Within r2SCAN, harmonic, ThIrSi (P6<sub>3</sub>/mmc, #194) is found to have a ratio of the frequencies just above and just below the lowest phonon gap in r2SCAN (1 for a gapless spectrum) of 1.57, a r2SCAN-calculated energy of zero-point motion of 27.4 meV atom⁻¹ and an entropy of lattice vibrations at 298 K at the r2SCAN level of 125.1 J/(mol K).
KGaH<sub>2</sub> (Cmcm, #63) was studied in PBEsol, harmonic, where its S<sub>vib</sub> (298 K, PBEsol) equals 94.4 J/(mol K), its lowest phonon frequency at cell-doubling q-points (PBEsol, negative if imaginary) equals 32 1/cm, its ω<sub>max</sub>(Γ) (PBEsol, no NAC) equals 1606 1/cm, its centroid of the PBEsol phonon density of states equals 523 1/cm, its E<sub>ZPE</sub> from PBEsol phonons equals 97.3 meV atom⁻¹ and its upper bound over lower bound of the lowest phononic bandgap from DFT-PBEsol (taken as 1 without a gap) equals 1.15.
Within a learned potential, harmonic, at constant volume, on a structure that the potential relaxed and DFT didn't, Y<sub>2</sub>BP<sub>7</sub>O<sub>22</sub> (R3c, #161) is found to have a harmonic phonon heat capacity at 298 K calculated with a machine-learned potential of 483 J/(mol K).
Within PET-OMAD-S (machine-learned potential), Al<sub>2</sub>SbP (P3m1, #156) is found to have a S_298.15 of 112.20 J/(mol K).
LiW<sub>2</sub>O<sub>6</sub> (Immm, #71) was studied in PBEsol, quasi-harmonic to first order, at constant pressure, with the electrons' part, if any, where its molar heat capacity C<sub>p</sub> at 300 K using the PBEsol functional equals 175.5 J/(mol K).
Within PET-OMAD-S (machine-learned potential), Mg<sub>2</sub>PI (R-3m, #166) is found to have a S_298.15 of 139.04 J/(mol K).
HgZn2SSe2 (I-4m2) was studied in PET-OMAD-S (machine-learned potential), where its softest optical mode frequency at q = 0 (negative if unstable) equals 29.21 1/cm, its mean linear expansion coefficient α at 300 K equals 5.474 ppm/°C, its heat-capacity-weighted average of the mode Grüneisen parameters at 300 K equals 0.605, its isobaric heat capacity at 300 K equals 141.90 J/(mol K) and its S_298.15 equals 232.98 J/(mol K).
Within r2SCAN, harmonic, at constant volume, Li2ZrN2 (P-3m1) is found to have a harmonic heat capacity C<sub>V</sub> at 298 K (r2SCAN) of 88.5 J/(mol K).
Within PBEsol, quasi-harmonic to first order, at constant pressure, with the electrons' part, if any, HoRu₂Si₂ (I4/mmm) is found to have a molar heat capacity C<sub>p</sub> at 300 K using the PBEsol functional of 112.5 J/(mol K).
Within r2SCAN, harmonic, Rb<sub>2</sub>SrBeI<sub>6</sub> (Cmc2<sub>1</sub>, #36) is found to have a ratio of the frequencies just above and just below the lowest phonon gap in r2SCAN (1 for a gapless spectrum) of 1.09, a r2SCAN-calculated energy of zero-point motion of 18.6 meV atom⁻¹ and an entropy of lattice vibrations at 298 K at the r2SCAN level of 525 J/(mol K).
Within DFT (PBEsol), pyrite-type RhS<sub>2</sub> is found to have a mean linear expansion coefficient α at 300 K of 3.745 ppm/°C, a heat-capacity-weighted average of the mode Grüneisen parameters at 300 K of 0.665, an isobaric heat capacity at 300 K of 69.03 J/(mol K) and a S_298.15 of 81.18 J/(mol K).
B1 LiF (at p = 10 GPa) was studied in PET-OMAD-S (machine-learned potential), where its mean linear expansion coefficient α at 300 K equals 18.72 ppm/°C, its heat-capacity-weighted average of the mode Grüneisen parameters at 300 K equals 1.417, its isobaric heat capacity at 300 K equals 38.70 J/(mol K) and its S_298.15 equals 29.38 J/(mol K). In the lab, LiF (Fm-3m) at ambient pressure shows a linear thermal expansion coefficient of 37 10⁻⁶/K (273 to 373 K), a Grüneisen parameter of 1.6 (low-temperature limit) and a heat capacity of 41.6 J/(mol K) (298.15 K, evaluated compilation). In the lab, LiF (rock-salt, Fm-3m) at ambient pressure shows a standard entropy of 35.65 J/(mol K) (298 K).
Within PET-OMAD-S (machine-learned potential), 2H delafossite AgCoO<sub>2</sub> is found to have a S_298.15 of 74.08 J/(mol K).
Within r2SCAN, harmonic, at constant volume, CeSbN (P4/nmm) is found to have a harmonic heat capacity C<sub>V</sub> at 298 K (r2SCAN) of 67.5 J/(mol K).
Within DFT (PBEsol), α-Cr is found to have a mean linear expansion coefficient α at 300 K of 6.297 ppm/°C, a heat-capacity-weighted average of the mode Grüneisen parameters at 300 K of 1.613, an isobaric heat capacity at 300 K of 22.54 J/(mol K) and a S_298.15 of 22.09 J/(mol K). Measurements on Cr (Im-3m) find a linear thermal expansion coefficient of 6.5 10⁻⁶/K (bcc, 293 to 313 K), a Grüneisen parameter of 1.19, a heat capacity of 23.4 J/(mol K) (273 to 373 K, mean over range) and a standard entropy of 23.8 J/(mol K) (298.15 K, evaluated compilation).
ReOs<sub>2</sub>Sn<sub>3</sub>As<sub>4</sub> (I4/mmm, #139) (element: Sn) was studied in a learned potential, harmonic, on a structure that the potential relaxed and DFT didn't, where its upper-to-lower edge frequency ratio of the lowest phonon band gap (machine-learning potential, 1 if no gap) equals 1, its ZPE (MLIP) equals 31.6 meV atom⁻¹, its vibrational contribution to the entropy at T = 298 K (ML potential) equals 322 J/(mol K), its average vibrational frequency of Sn from a machine-learning potential equals 148 1/cm and its one-dimensional root-mean-square displacement of tin at 298 K (MLIP) equals 0.065 angstrom.
Within DFT-LDA, zinc-blende CdTe (F-43m) is found to have a mean linear expansion coefficient α at 300 K of 4.498 ppm/°C, a heat-capacity-weighted average of the mode Grüneisen parameters at 300 K of 0.512, an isobaric heat capacity at 300 K of 48.70 J/(mol K) and a S_298.15 of 93.00 J/(mol K). As measured, it has a linear thermal expansion coefficient of 4.9 10⁻⁶/K (300 K), a Grüneisen parameter of -0.85 (limit T to 0 K, from thermal data), a heat capacity of 49.2 J/(mol K) (cubic, 300 K) and a standard entropy of 100 J/(mol K) (single crystal, 298 K).
Li<sub>4</sub>ZnP<sub>2</sub> (R-3m, #166) was studied in PBEsol, quasi-harmonic to first order, at constant pressure, with the electrons' part, if any, where its molar heat capacity C<sub>p</sub> at 300 K using the PBEsol functional equals 154.7 J/(mol K).
D022 NbPd<sub>3</sub> was studied in DFT (PBEsol), where its softest optical mode frequency at q = 0 (negative if unstable) equals 154.9 1/cm, its mean linear expansion coefficient α at 300 K equals 8.894 ppm/°C, its CTE perpendicular to c at 300 K equals 7.476 ppm/°C, its linear thermal expansivity along c at 300 K equals 11.73 ppm/°C, its heat-capacity-weighted average of the mode Grüneisen parameters at 300 K equals 2.286 and its isobaric heat capacity at 300 K equals 98.12 J/(mol K).
antifluorite Li2Se (Fm-3m) was studied in DFT (PBEsol), where its softest optical mode frequency at q = 0 (negative if unstable) equals 288.1 1/cm, its mean linear expansion coefficient α at 300 K equals 23.31 ppm/°C, its heat-capacity-weighted average of the mode Grüneisen parameters at 300 K equals 1.207, its isobaric heat capacity at 300 K equals 66.75 J/(mol K) and its S_298.15 equals 75.00 J/(mol K). As measured, Li2Se (Fm-3m) has a heat capacity of 71.47 J/(mol K) (298.15 K) and a standard entropy of 71.2 J/(mol K) (298 K).
K₃RbS₂ (P4̄m2) (element: K) was studied in PBEsol, harmonic, where its upper bound over lower bound of the lowest phononic bandgap from DFT-PBEsol (taken as 1 without a gap) equals 1, its E<sub>ZPE</sub> from PBEsol phonons equals 21.8 meV atom⁻¹, its S<sub>vib</sub> (298 K, PBEsol) equals 250.2 J/(mol K), its mean vibration frequency ⟨ω⟩ of potassium atoms with the PBEsol functional equals 107 1/cm, its mean force constant of K (PBEsol) equals 29 N/m and its single-axis r.m.s. vibration amplitude of potassium at 0 K calculated with the PBEsol functional equals 0.0675 angstrom.
Within PET-OMAD-S (machine-learned potential), B11 TiAg (P4/nmm, #129) is found to have a softest optical mode frequency at q = 0 (negative if unstable) of 92.02 1/cm, a mean linear expansion coefficient α at 300 K of 13.78 ppm/°C, a heat-capacity-weighted average of the mode Grüneisen parameters at 300 K of 1.936, an isobaric heat capacity at 300 K of 48.26 J/(mol K) and a S_298.15 of 68.58 J/(mol K).
Within PET-OMAD-S (machine-learned potential), KTaO3 (Pm-3m) (at 4 GPa) is found to have a softest optical mode frequency at q = 0 (negative if unstable) of 130.7 1/cm, a mean linear expansion coefficient α at 300 K of 4.510 ppm/°C, a heat-capacity-weighted average of the mode Grüneisen parameters at 300 K of 1.056, an isobaric heat capacity at 300 K of 101.00 J/(mol K) and a S_298.15 of 109.40 J/(mol K). As measured, KTaO3 (Pm-3m) at ambient pressure has a heat capacity of 100 J/(mol K) (powder, 303.15 K, differential scanning calorimetry). As measured, KTaO3 (cubic perovskite, Pm-3m) at ambient pressure has a linear thermal expansion coefficient of 6.7 10⁻⁶/K (single crystal) and a Grüneisen parameter of 1.4 (298 K).
Within a learned potential, harmonic, on a structure that the potential relaxed and DFT didn't, NaAgSc2O4 (P-3m1) is found to have an upper-to-lower edge frequency ratio of the lowest phonon band gap (machine-learning potential, 1 if no gap) of 1, a ZPE (MLIP) of 62.1 meV atom⁻¹ and a vibrational contribution to the entropy at T = 298 K (ML potential) of 160.0 J/(mol K).